DFT results

Zr2TiSnO8 (No. 3)
functional: r2SCAN
strongest infrared line wavenumber: 440 1/cm
intensity of the strongest IR band: 2210 km/mol
ΣI_IR: 16706 km/mol
highest LO frequency of the IR-active modes: 788 1/cm

Te2SO7 (No. 31), carbon substituting for oxygen, Wyckoff position 2a (0, 0.36, 0.78)
functional: r2SCAN+rVV10 with HSE06 band edges
remark: The perfect crystal gains by a distortion that a defect or a carrier set off in another calculation, so it is probably unstable at 0 K, and these numbers are for the undistorted form
number of unpaired spins in charge state +2: 0.00
number of unpaired spins in charge state +1: 1
number of unpaired spins in charge state 0: 0.00
number of unpaired spins in charge state -1: 1
number of unpaired spins in charge state -2: 0.00

TaMoMn4 (No. 216)
functional: r2SCAN
interband ε2 at 3 eV: 23
interband ε2 at 5 eV: 12

CdIn2GeN4 (No. 121)
functional: r2SCAN
closest Ge–N contact distance: 1.87 Å
closest In–N contact distance: 2.16 Å
closest Cd–N contact distance: 2.28 Å

Ce6TiSi2S14 (No. 143)
functional: r2SCAN shifted to the HSE06 gap
refractive index perpendicular to the c axis at 589 nm: 2.60
refractive index at 589 nm for light polarized along c: 2.49

Fr2NaScF6 (Fm-3m)
functional: r2SCAN shifted to the HSE06 gap
energy at which direct absorption first reaches 10 per micrometre: 8.81 eV
absorption coefficient at 589 nm from direct transitions: 0.00 per μm
ideal solar conversion efficiency of a 0.5 micron thick PV cell without phonon-assisted absorption: 0.0 %

marshite (cuprous iodide), at the r2SCAN+rVV10 geometry
functional: r2SCAN with spin-orbit coupling
calculated energy band gap: 1.58 eV
lab value: band gap = 2.95 eV (sphalerite, 298 K, direct)

amorphous Sb35As17Te48
functional: r2SCAN with HSE06's shift
remark: a learned potential made the glass
optical constant n at 1550 nm: 5.107

BaWF7 (P21/c)
functional: r2SCAN+U
site-resolved magnetic moment (W): 0.43 μ_B

Mg3Mn4O7 (No. 71)
functional: HSE06
electronic part of the relative permittivity (εel): 3.92
refraction index: 1.98
birefringence: 0.010
below-gap reflectance: 0.108
αel: 17.0 Å³ per formula unit

Li4(O2)3 (No. 9), (0 1 0) face, terminated by 2 O (out of 3 O) over 2 Li, 2 Li, 3 O, 2 O, O, 2 Li, 2 Li, O, 2 O, 3 O, 2 Li, 2 Li, 3 O and 2 O and, on the other side, terminated by O (out of 3 O) over 2 O, O, 2 Li, 2 Li, O, 2 O, 3 O, 2 Li, 2 Li, 3 O, 2 O, O, 2 Li, 2 Li, O, 2 O, 3 O and 2 Li
functional: r2SCAN
avg. surface energy γs: 0.39 J/m2
average of the principal surface stresses (mean of both faces, tension positive): -0.6 N/m

delafossite cuprous chromite
functional: r2SCAN+D4
enthalpy of formation: -1.80 eV/atom
lab value: formation enthalpy = -670.8 kJ/mol, or -1.738 eV/atom (delafossite 3R, powder, 298 K, third-law analysis of literature emf data with measured heat capacity)

FeCo3Al2 (P-3m1), double counting: fixed, bands: pbesol, kelvin: 600
functional: PBEsol+DMFT at 600 K with a fixed double counting, paramagnetic
DMFT bandgap Eg in the PM phase: 0.0 eV
max. long-lived local moment mz (DMFT, PM phase): 2.53 μ_B
maximum instantaneous local moment along a single axis (DMFT): 2.75 μ_B

Hf2Ni3IrSi4 (No. 115)
functional: r2SCAN
L*: 75
CIELAB a*: -1
b* coordinate in CIELAB colour space: -1
CIELAB chroma: 1

Ti2VAuC (No. 123)
functional: r2SCAN
bulk modulus B0: 185 GPa

ordered Cd0.75Zn0.25Te (No. 215), electron carriers
functional: PBEsol on HSE06 bands+SOC
ħω_max: 23 meV

Y2GeBr2 (No. 164)
functional: r2SCAN+rVV10
average Bader charge of Y: 1.82 e
average Bader charge of Ge: -2.11 e
average Bader charge of Br: -0.77 e

Sn3HfS3Se5 (No. 156)
functional: PBEsol
calculated smallest direct gap: 0.990 eV

Cd5HgS4Se2 (No. 164)
functional: PBEsol
lowest optical-branch frequency at the BZ center (negative for an imaginary mode): -97.59 1/cm

KTaO3 (Pm-3m)
functional: PBE0
ω_max(Γ) with LO-TO splitting: 808 1/cm

ZrTeS (No. 186)
functional: r2SCAN+rVV10
ratio of absorption cross-section to particle volume for a small sphere suspended in water at wavelengths of 400 to 700 nm: 17 μm²/μm³
ratio of absorption cross-section to particle volume for a small sphere suspended in water at wavelengths of 700 to 1350 nm: 2.1 μm²/μm³

LuHf4N5 (No. 166)
functional: r2SCAN
modulus of rigidity: 170 GPa
Young's modulus: 419 GPa

BaSr2RhO5 (No. 71), bismuth substituting for rhodium, 1 in every 4 substituted
functional: PBEsol
N(E) within ~0.4 eV of EF: 0.408 states/eV per atom
spin polarization P close to the Fermi level: -17.24 %
total magnetization of the cell: 1.756 μ_B
maximum local spin moment: 0.369 μ_B

CaRh2GaGe (No. 129)
functional: r2SCAN
bare plasma frequency ωpl: 4.43 eV
vF,rms: 5.86 ×10⁵ m/s
resistivity–mean free path product (ρλ): 15.4 ×10⁻¹⁶ Ω m²
ħω_p,min: 3.93 eV
ωp,max: 4.66 eV
ρλ along the most favorable axis: 13.5 ×10⁻¹⁶ Ω m²

CrMnCoGe (No. 216)
functional: r2SCAN
enthalpy of formation: -0.19 eV/atom

CrRh3 (No. 221), under biaxial strain of +2% in the (001) plane
functional: LDA
orbital magnetic moment of the most magnetic element: -0.009 μ_B
strain-induced change in total energy: 15.46 meV atom⁻¹
average of the two in-plane principal stresses (tension taken as positive): 9.200 GPa

Ag2MnInSe4 (No. 82)
functional: r2SCAN+rVV10
maximum phonon wavenumber: 243 1/cm
mean vibrational frequency: 127 1/cm
θD (from mean phonon frequency): 244 K
largest phonon DOS gap: 23 1/cm
vibrational zero-point energy: 23.6 meV atom⁻¹
constant-volume specific heat capacity at 298 K: 0.273 J g⁻¹ K⁻¹

SrLa6In5 (No. 71)
functional: r2SCAN
net magnetization: 0.08 μB/atom

LiSmGe2 (No. 62)
functional: r2SCAN
ratio of absorption cross-section to particle volume for a small sphere suspended in water at wavelengths of 400 to 700 nm: 11 μm²/μm³
ratio of absorption cross-section to particle volume for a small sphere suspended in water at wavelengths of 700 to 1350 nm: 5.2 μm²/μm³

ordered Hg0.5Zn0.5Se (No. 122)
functional: HSE06+SOC
relaxation-time-normalized electrical conductivity of the undoped crystal parallel to the a axis at 600 K: 0.00046 ×10¹⁸ per Ω m s
relaxation-time-normalized electrical conductivity of the undoped crystal parallel to the a axis at 900 K: 0.017 ×10¹⁸ per Ω m s
undoped electrical conductivity over relaxation time along the c axis at 600 K: 0.00045 ×10¹⁸ per Ω m s
undoped electrical conductivity over relaxation time along the c axis at 900 K: 0.017 ×10¹⁸ per Ω m s

Ti2CrNi (No. 225)
functional: r2SCAN
calculated energy band gap: 0.00 eV

Pd9Au2Bi (No. 123)
functional: r2SCAN
enthalpy of formation: -0.13 eV/atom